crystal & space group & case & theory & remark & result & experiment \\
\hline
Cd$_{3}$Te$_{2}$Se & Cc & - & r²SCAN+rVV10 & - & cell volume per atom 32.4 Å³ per atom & - \\
SrNi2Cu3 & Cmcm & - & DFT-r2SCAN & - & principal EFG component V$_{zz}$ at the Sr site -6.35 ×10²¹ V/m²; asymmetry parameter η of the Sr EFG tensor 0.21; magnitude of C$_{Q}$(Sr) 46.8 MHz; maximum strontium nuclear quadrupole resonance (NQR) frequency 7.77 MHz; principal EFG component V$_{zz}$ at the Ni site -0.50 ×10²¹ V/m²; asymmetry parameter η of the Ni EFG tensor 0.53 & - \\
MgRh2Sn4 & R-3m & - & DFT-r2SCAN & - & principal EFG component V$_{zz}$ at the Mg site -2.89 ×10²¹ V/m²; asymmetry parameter η of the Mg EFG tensor 0.00; magnitude of C$_{Q}$(Mg) 13.9 MHz; maximum magnesium nuclear quadrupole resonance (NQR) frequency 4.17 MHz; principal EFG component V$_{zz}$ at the Rh site 1.82 ×10²¹ V/m²; asymmetry parameter η of the Rh EFG tensor 0.00 & - \\
Pb$_{2}$PaCl$_{8}$ & C2/m & - & r²SCAN+rVV10 & - & energy above hull (E$_{hull}$) 110 meV/atom; cohesive energy per atom 3.87 eV/atom; density ρ 4.56 g/cm3; E$_{form}$ (SOC) -1.677 eV/atom & - \\
TaVCo2Ge2 & Pm & - & DFT-HSE06 & - & calculated bandgap energy 1.55 eV & - \\
Lu$_{5}$GaS$_{9}$ & P$\bar{1}$ & missing gallium atom & r²SCAN with HSE06 band edges & further charges may be stable & (+3/+2) defect level above the top of the valence band 0.09 eV; (+3/+2) defect level below the bottom of the conduction band 2.67 eV; (+2/+1) defect level above the top of the valence band 0.51 eV; (+2/+1) defect level below the bottom of the conduction band 2.25 eV; (+1/-1) defect level above the top of the valence band 1.26 eV; (+1/-1) defect level below the bottom of the conduction band 1.50 eV & - \\
LaRuCo2 & R3m & (11-20) surface, 8.3 Å film & DFT-PBEsol & - & net spin moment 0.54 μ_B/atom & - \\
P6$_{3}$mc CdSe (0001)A deposited on R$\bar{3}$m Bi$_{2}$Te$_{2}$S (0001), fit 2 & - & - & r²SCAN+rVV10 with HSE06 band edges & - & valence band offset (CdSe relative to Bi$_{2}$Te$_{2}$S) 0.149 eV; conduction band offset (CdSe relative to Bi$_{2}$Te$_{2}$S) 1.37 eV & - \\
SrNi$_{2}$Al$_{5}$ & Immm & - & DFT-r2SCAN & - & shear elastic modulus 59.0 GPa; elastic modulus (E) 143 GPa; transverse contraction ratio 0.21; density ρ 4.06 g/cm3; bulk modulus (K) 82.6 GPa; Ranganathan–Ostoja-Starzewski anisotropy index 0.23 & - \\
Fe$_{2}$NbV$_{3}$(PO$_{4}$)$_{6}$ & P1 & - & r²SCAN+U & - & bulk modulus K 137 GPa & - \\
Ba$_{6}$As$_{3}$O$_{2}$ & I4/mmm & - & r²SCAN+rVV10 & - & ρλ product along the least favorable axis 337 ×10⁻¹⁶ Ω m² & - \\
C$_{18}$H$_{8}$N$_{4}$O$_{2}$ & C2/m & under uniaxial strain of +1% in the [100] direction & r²SCAN+D3(BJ) & - & cell parameter a 10.44 Å; b-axis lattice constant 15.95 Å; c-axis lattice parameter 3.696 Å; density ρ 1.690 g/cm3; mean NN distance 1.201 Å; shortest center-to-vertex distance in the N coordination polyhedron 1.310 Å & C18H8N4O2 (C2/m): a = 10.591, b = 16.035, c = 3.802 Å (296 K, X-ray diffraction, on the paper's own axes) \\